At the MVS level, TiZrSb2O (space group C2/m, no. 12) shows an electronic DOS in a window of about ±0.2 eV centered on the Fermi energy of 0.369 states/eV per atom. According to r2SCAN, SrAgAuZn2 (space group Imm2) has a bulk modulus B0 of 64 GPa. According to r2SCAN+rVV10, the bismuth tantalate (010)/CaSnF6(01-12) interface has a work of separation per unit area of 0.236 J m-2, a minimum distance across the interface d_min of 2.82 Å and an interface dipole of 0.0204 eV. According to r2SCAN+rVV10, Na15Ba12PdAs16 (space group Cm) has a net spin moment of 0.00 μB per atom. At the r2SCAN with HSE06 band edges level, an Al_Ca center in Al2Ca2O5 (space group Fmmm, no. 69) (remark: further charges may be stable) shows an E(1-/1+) - E_VBM of 4.41 eV, an E_CBM - E(1-/1+) of 0.74 eV and an E(2-/1-) - E_VBM of 5.12 eV. At the r2SCAN level, OsBiCaO6 (space group P-31c, no. 163) shows a spontaneous magnetization of 0.093 T and a spin polarization at EF of 100 %. According to r2SCAN+rVV10, NbFeTe5 (space group P21/m, no. 11) has a net spin moment of 0.00 μB per atom. At the r2SCAN's bands fitted to HSE06's (with spin-orbit coupling) level, HgAsP (space group Pna21, no. 33) (temperature: 600, bands: hse06, carriers: holes, doping: 19) shows a HSE06+SOC band gap of the bands used of 1.27 eV. According to r2SCAN, A-type Ho2O3 has an elastic stiffness constant C11 of 279 GPa, an elastic stiffness constant C12 of 158 GPa, an elastic stiffness constant C13 of 108 GPa, an elastic stiffness constant C33 of 193 GPa, an elastic stiffness constant C44 of 92.5 GPa and an elastic stiffness constant C14 of 55.2 GPa. According to r2SCAN, InGa6 (space group P4/nbm) has an average Bader charge of In of 0.36 e and an average Bader charge of Ga of -0.06 e. At the r2SCAN level, AlIrSc (space group Pnma, no. 62) shows a calculated electronic band gap of 0.00 eV. At the r2SCAN level, Rb2H2Cl3F (space group Fmm2, no. 42) shows an average electron effective mass of 0.47 m_0. According to HSE06, W2TaTi (space group P4mm, no. 99) has an electronic DOS in a window of about ±0.4 eV centered on the Fermi energy of 0.884 states/eV per atom. According to PET-OMat-S (machine-learned potential), NiHfLa (space group P4/nmm, no. 129) has a lowest zone-center optical phonon frequency (negative if imaginary) of 67.28 1/cm. According to r2SCAN, Ta2Nd2O7Cl2 (space group C2/m, no. 12) (at a temperature of 600 K) has a percentage ratio of third-order to harmonic forces under classical thermal sampling of 18, a four-phonon percentage of the total scattering rate of heat-carrying phonons of 9 and a Wigner coherence term as a percentage of total κL of 15. According to PET-OMat-S+D3(BJ) (machine-learned potential), VLi7O6 (space group R3, no. 146) (remark: without LO-TO splitting) has a highest phonon wavenumber at q = 0 (without LO–TO splitting) of 720 1/cm. At the r2SCAN level, MgLaCuP2 (space group P3m1) (-2.4% biaxial strain in the (11-20) plane, other dimensions held) shows a lowest zone-center optical phonon frequency (negative if imaginary) of 101.6 1/cm, a one-third of the trace of the high-frequency dielectric tensor of 12.31 and a directionally averaged long-wavelength refractive index of 3.509. At the r2SCAN+rVV10 level, BaSiSe3 (space group C2/m, no. 12) shows an elastic stiffness constant C44 of 15.7 GPa, an elastic stiffness constant C55 of 16.6 GPa, an elastic stiffness constant C66 of 14.3 GPa, an elastic stiffness constant C15 of 6.2 GPa, an elastic stiffness constant C25 of -2.4 GPa and an elastic stiffness constant C35 of 7.1 GPa. At the r2SCAN level, Zn4Au9 (space group I4/m, no. 87) shows a real part of the dielectric function at 633 nm of -13 and an imaginary relative permittivity (2nk) at 633 nm of 7.6. At the HSE06 level, CsTlPdSe2 (space group Imm2) shows a formation enthalpy of -0.74 eV per atom. According to r2SCAN, the (2-1-13) face of TiHfPb2O6 (space group R3m, no. 160) has a surface energy γ of 1.03 J m-2. According to r2SCAN, SrCa2MgAg4 (space group R-3m) has a DOS at EF of 0.56 per eV per atom. At the r2SCAN level, MnNaSb (space group P4/nmm, no. 129) (remark: not the ground state) shows a lowest zone-center optical phonon frequency (negative if imaginary) of 63.09 1/cm. At the r2SCAN level, Zn2Zr4C (space group Fd-3m, no. 227) shows a Zr 4d PDOS at EF (states/eV/Zr atom) of 0.72, a Zn 3d PDOS at EF (states/eV/Zn atom) of 0.017 and a C 2p PDOS at EF (states/eV/C atom) of 0.066. At the MGGAC level, SrFeRuO6 (space group P-31m) (remark: doubtful: the run may have ended in a false, metastable or unconverged electronic or spin state) shows a calculated electronic band gap of 0.00 eV. At the r2SCAN level, SnPd6Ba2As (space group R-3m, no. 166) shows a barium electric field gradient (Vzz) of -3.43 ×10²¹ V/m², an asymmetry parameter η of the Ba EFG tensor of 0.00, a Ba NQCC (absolute value) of 19.6 MHz, a highest Ba NQR frequency of 9.78 MHz, a tin electric field gradient (Vzz) of -22.6 ×10²¹ V/m² and an asymmetry parameter η of the Sn EFG tensor of 0.00. According to r2SCAN and r2SCAN+rVV10, Rb2PtCl6 (space group Fm-3m) has a static k value of 5.3. According to r2SCAN+rVV10, PtRb2Te2 (space group Immm, no. 71) has an average self-force constant of Rb of 28 N/m, an average self-force constant of Pt of 162 N/m and an average self-force constant of Te of 109 N/m. At the rev-vdW-DF2 level, NiFe7N2 (space group I4/mmm, no. 139) (remark: doubtful: it includes the strain energy of another functional's geometry) shows a formation enthalpy of -0.08 eV per atom. At the r2SCAN level, PdNbSi (space group Pnma, no. 62) shows an elastic stiffness constant C44 of 102 GPa, an elastic stiffness constant C55 of 92.7 GPa and an elastic stiffness constant C66 of 125 GPa. At the DD-r2SCANH with spin-orbit coupling level, β′-MoO3 shows a calculated electronic band gap of 3.27 eV. As measured, MoO3 (orthorhombic alpha-MoO3, Pnma) has a band gap of 3.2 eV. At the r2SCAN level, MnZn3Se4 (space group P-43m, no. 215) (at a temperature of 600 K) shows a cutoff frequency for 50% of the phonon heat transport in 100 nm grains of 39 1/cm and a cutoff frequency for 90% of the phonon heat transport in 100 nm grains of 97 1/cm.